- HgCd<sub>2</sub> (space group Fmm2): r2SCAN+rVV10 computed electronic band gap 0.00 eV
- CdTe, -2% uniaxial strain along [111]: Stillinger-Weber (force field) mean atomic volume 34.1 Å3/atom; vs measured: unstrained CdTe (F-43m): volume 34.01 Å³/atom (diffraction)
- LiSmSn<sub>2</sub> (space group Cmcm): r²SCAN density 6.86 g cm⁻³, signed distance to the hull of all other phases (positive above) 52 meV per atom, electronic DOS g(E<sub>F</sub>) 0.29 per eV per atom
- RbUO3 (space group Pm-3m): r2SCAN+U mean atomic volume 16.3 Å3/atom; vs measured: volume 16.15 Å³/atom (diffraction)
- SnGe<sub>2</sub>SeTe<sub>2</sub> (space group P3m1), arsenic dopant on a tellurium site (3-fold site), 1 in 8: GGA-PBEsol (remark: doubtful: it includes the strain energy of another functional's geometry) ΔE<sub>sub</sub> 0.47 eV
- CaGdIr<sub>2</sub>H<sub>4</sub> (space group Amm2): r²SCAN density 9.58 g cm⁻³, atomisation energy per atom 4.30 eV atom⁻¹, electronic DOS g(E<sub>F</sub>) 0.175 per eV per atom
- PdSnS (space group Pca2<sub>1</sub>): r2SCAN+rVV10 heat of formation -0.57 eV atom⁻¹
- Cu (space group Fm-3m): GGA-PBE average DOS within approximately ±0.2 eV of the Fermi level 0.304 states/eV per atom, ⟨v<sub>F</sub>⟩ 10.91 10⁵ m/s, Drude plasma energy ħω_p averaged over directions 8.939 eV, direction-averaged resistivity scaling figure of merit (ρ<sub>0λ</sub>) 6.758 10⁻¹⁶ Ω m²; vs measured: plasma energy 8.8 eV (Drude fit to optical data)